Computed values

MgIn2SnO6 (space group R3); r²SCAN (remark: signs depend on the cell's orientation); linear electro-optic coefficient r13: -1.31 pm/V; linear electro-optic coefficient r33: -0.65 pm/V; linear electro-optic coefficient r11: -0.56 pm/V; linear electro-optic coefficient r22: -0.28 pm/V; linear electro-optic coefficient r51: -0.03 pm/V; linear electro-optic coefficient r41: -0.01 pm/V
Cr2GeO5 (space group Cmcm); r²SCAN+U; site magnetic moment (max.): 2.37 Bohr magnetons; saturation magnetic polarisation Js: 0.00 T; energy of the lowest non-ferromagnetic order relative to the ferromagnetic state: -16 meV per magnetic atom
K2PdAs2(110) surface (space group Cmcm), top layer K, then As; r²SCAN+rVV10; change in distance of the outermost K atoms from the slab midplane on relaxation: -0.21 Å
ulexite (NaCaB5O6(OH)6·5H2O); BLYP; cell volume per atom: 9 A^3/atom; vs experiment: volume 8.61 Å³/atom (diffraction)
Ba4Pd3Ag (space group Pmm2); r²SCAN; formation enthalpy: -0.5 eV/atom
melt-quenched amorphous Hf22.7La12.8O64.5; r²SCAN+rVV10 (remark: a learned potential made the glass); amorphous limit of thermal conductivity (Cahill–Pohl) at room temperature: 0.81 W/(m·K); Cahill-Pohl lower limit to the thermal conductivity at high T: 0.89 W/(m·K); longitudinal sound speed cL: 4.55 km s⁻¹; transverse sound velocity: 2.34 km s⁻¹
Cu4Mo5O17 (space group P-1); r²SCAN shifted to the HSE06 gap; long-wavelength refractive index: 2.90; electronic dielectric constant: 8.39; refractive index at 589 nm: 4.00; birefringence Δn at long wavelengths: 0.182; birefringence value (Δn) at λ = 589 nm: 0.580; direct absorption edge (α = 1 μm⁻¹): 1.77 eV
Sc2NiRh5B2 (space group P4/mbm); r²SCAN; total magnetic moment per atom: 0.2 μ_B/atom
bixbyite In2O3, carbon–titanium complex (C_O–Ti_In); r²SCAN; metastable E(4+/3+) - E_VBM: 1.25 eV; metastable E(3+/2+) - E_VBM: 0.98 eV
CrCl3 (space group C2/m); r²SCAN+U+rVV10; m*e (∥ layers): 6.6 mₑ; density of states effective mass for electrons: 4.6 mₑ; effective DOS Nc (T = 300 K): 2.5e+20 cm⁻³; energy distance to the next-lowest conduction band with the same spin orientation: 0.01 eV; separation between the spin-up and spin-down conduction band minima: 0.88 eV; hole effective mass: 3.8 mₑ
Mg6CdO7 (space group R-3m); HSE; theoretical minimum direct energy gap: 2.85 eV; crystal density: 4.48 g/cm^3; E_compound − E_competing phases: 31 meV per atom
KPt2S3 (space group R-3m); r²SCAN+rVV10; K0: 41 GPa